| Element | First ionisation energy (eV) |
|---|---|
| Mo | 7.09 |
| Os | 8.44 |